{"formula": "ZnSnP2(101) deposited on ZnGeP2(101)", "xc": "r2SCAN+rVV10 with HSE06 band edges", "remark": "not checked against measurements", "barrier height for holes going from ZnSnP2 to ZnGeP2 [eV]": 0.05, "barrier height for electrons going from ZnGeP2 to ZnSnP2 [eV]": -0.10}
{"formula": "LaBiO4", "sg": "C2/c", "case": "evaluated at temperature T = 600 K", "xc": "DFT (r2SCAN)", "median mean free path of heat carriers [nm]": 12, "median phonon group velocity (heat-carrying modes) [km s⁻¹]": 2.4, "median τ_ph (heat carriers) [ps]": 4.5}
{"formula": "Li2Cd5O5", "sg": "Amm2", "case": "(102) face", "xc": "DFT (r2SCAN)", "surface energy γ [J m-2]": 0.94}
{"formula": "C18H22N2O4", "sg": "P-1", "xc": "r2SCAN+rVV10", "V/N [Å³/atom]": 8.4, "measured": "volume = 9.14 Å³/atom (293 K, diffraction)"}
{"formula": "TiOF2", "sg": "C2221", "xc": "r2SCAN and r2SCAN+rVV10", "remark": "signs depend on the cell's orientation", "Pockels tensor component r52 (electronic part) [pm/V]": 0.08, "Pockels tensor component r41 (electronic part) [pm/V]": 0.09, "Pockels tensor component r63 (electronic part) [pm/V]": 0.11}
{"formula": "Kr", "sg": "P6_3/mmc", "case": "at a pressure of 1 GPa", "xc": "DFT (LDA)", "V/N [Å³/atom]": 34.0}
{"formula": "Ca3Cu2Ga", "sg": "P4/mmm", "xc": "DFT (r2SCAN)", "ΔH_f [eV per atom]": -0.15}
{"formula": "SrAgAsO4", "sg": "Cmcm", "case": "Cd incorporated on the Ag sublattice", "xc": "hybrid DFT (HSE06)", "(0/+1) defect level above the top of the valence band [eV]": 3.07, "(0/+1) defect level below the bottom of the conduction band [eV]": 0.06}
{"formula": "Tl3NiMn2F9", "sg": "P-3m1", "xc": "hybrid DFT (HSE06)", "max abs(m) in Mn atomic spheres [Bohr magnetons]": 4.26, "max abs(m) in Ni atomic spheres [Bohr magnetons]": 1.75}
{"formula": "PtGa3", "sg": "Cmcm", "xc": "DFT (r2SCAN)", "plasma frequency ω_p [eV]": 5.36, "square root of the mean-square Fermi velocity [×10⁵ m/s]": 8.72, "figure of merit ρ_0λ [×10⁻¹⁶ Ω m²]": 15.4, "smallest intraband plasma frequency [eV]": 4.68, "maximum plasma energy ħω_p [eV]": 6.46, "ρ × λ (best axis) [×10⁻¹⁶ Ω m²]": 11.0}
{"formula": "TiMoCo3Al3", "sg": "P-4m2", "xc": "TM", "density of electronic states g(E) within roughly 0.2 eV on either side of the Fermi level [states/eV per atom]": 0.662}
{"formula": "RbOsOCl4", "sg": "C2/m", "xc": "r2SCAN+rVV10", "mean Bader effective charge Q_B of Rb [e]": 0.86, "mean Bader effective charge Q_B of Os [e]": 1.98, "mean Bader effective charge Q_B of O [e]": -0.91, "mean Bader effective charge Q_B of Cl [e]": -0.48}
{"formula": "Ta5Nb4Fe", "sg": "P4/mmm", "xc": "DFT (r2SCAN)", "Ta 5d orbital occupancy per atom": 4.0, "tantalum 5d band centre (filled states only, Fermi level at zero) [eV]": -1.82, "Nb 4d orbital occupancy per atom": 4.3, "niobium 4d band centre (filled states only, Fermi level at zero) [eV]": -1.76, "Fe 3d orbital occupancy per atom": 6.8, "iron 3d band centre (filled states only, Fermi level at zero) [eV]": -2.11}
{"formula": "Ti5MnCo4", "sg": "P4/mmm", "xc": "DFT (r2SCAN)", "imaginary part of the dielectric constant due to interband transitions at 3 eV": 28, "imaginary part of the dielectric constant due to interband transitions at 5 eV": 9.6}
{"formula": "BaAg2SnTeSe3", "sg": "P1", "xc": "r2SCAN+rVV10 shifted to the HSE06 gap", "calculated excess of the optical onset over the energy gap [eV]": 0.88, "optical absorption edge at 10 μm⁻¹ (direct transitions only) [eV]": 2.46, "α_dir(589 nm) [per μm]": 3.1, "ideal solar conversion efficiency of a 0.5 micron thick PV cell without phonon-assisted absorption [%]": 15.2}
{"formula": "Sr4P", "sg": "Fdd2", "xc": "r2SCAN+rVV10", "μ_0M_s [T]": 0.051, "spin polarization at the Fermi level [%]": 11}